Formula; Space group; System; Functional; Remark; Result; experiment
CsMgH3; R-3m; Li_{Mg}, crystallographic site 6c, frac. coords. [0, 0, 0.38]; hybrid DFT (HSE06); -; "(-/+) CTL above the VBM 2.08 eV; (-/+) CTL below the CBM 1.60 eV"; -
NiRh5Zn6; Immm; -; DFT (r2SCAN); -; "average net Bader charge per Ni atom -0.09 e; average net Bader charge per Rh atom -0.50 e; average net Bader charge per Zn atom 0.43 e"; -
Remeika phase Sr3Rh4Sn13; -; neutral V_{Sr}, Sr-rich growth conditions; DFT (r2SCAN); -; "unrelaxed E_form 3.29 eV; ΔM_tot 0.0 μB"; -
magnesium germanium nitride; I-42d; -; DFT-PBEsol; -; me* 0.23 m₀; -
CdSnPAs; I2_12_12_1; -; PET-OMAD-S (machine-learned potential); -; formation enthalpy -0.08 eV/atom; -
AlSiSe3; P-31m; (0001) surface, ending in 3 Se over Si; r2SCAN+rVV10; -; γ_surf 0.14 J/m2; -
AgPN2; I-42d; -; DFT (LDA); -; ε(0) 11.2; -
amorphous Ge36Si17Sb16Te31; -; -; r2SCAN+rVV10; a learned potential made the glass; "harmonic specific heat at 500 K 0.271 J/(g K); harmonic specific heat at 600 K 0.273 J/(g K)"; -
K2AgAsO4; I-4; -; r2SCAN shifted to the HSE06 gap; -; "direct absorption onset at α = 1 μm⁻¹ 3.77 eV; calculated excess of the optical onset over the energy gap 0.49 eV; direct absorption onset at α = 10 μm⁻¹ 5.80 eV; direct optical absorption coefficient α at λ = 589 nm 0.00 per μm; maximum theoretical PV efficiency for a 0.5-micrometer-thick absorber (direct absorption only) 0.6 %"; -
Y3CO2; Immm; -; DFT (r2SCAN); -; D(EF) 0.20 per eV per atom; -
Ru2Ir; P-6m2; -; DFT-PBEsol; -; "unit-cell parameter a 2.702 Å; length of lattice vector c 12.87 Å; crystal density 16.09 g/cm3; nearest-neighbor distance averaged over all atoms 2.640 Å"; -
MgZrNi2; P4/mmm; -; DFT (r2SCAN); -; "lowest Γ-point phonon frequency excluding acoustic modes (imaginary reported as negative) 140.7 cm^-1; ρph(300 K) in the ab plane 17.86 uOhm cm; ρc (phonon-limited, 300 K) 18.43 uOhm cm; electron-phonon coupling strength λ 0.474; electron MFP at 300 K 5.822 nm"; -
ScHfRh2; Fm-3m; -; DFT (r2SCAN); -; mean atomic volume 16.9 Å3/atom; -
YSn2; Cmcm; (150) slab; DFT (r2SCAN); -; work function φ 4.03 eV; -
IrZnSn; P4/nmm; -; DFT (r2SCAN); -; "absorption cross section per particle volume (C_abs/V) for a small sphere immersed in water, 400 to 700 nm 11 μm²/μm³; absorption cross section per particle volume (C_abs/V) for a small sphere immersed in water, 700 to 1350 nm 8.5 μm²/μm³"; -
Cs2NaYCl6; Fm-3m; -; r2SCAN+rVV10; -; formation enthalpy -2.54 eV/atom; formation enthalpy -2400 kJ/mol (ideal cryolite (elpasolite), cubic, single crystal, 298 K, solution calorimetry with thermochemical cycle)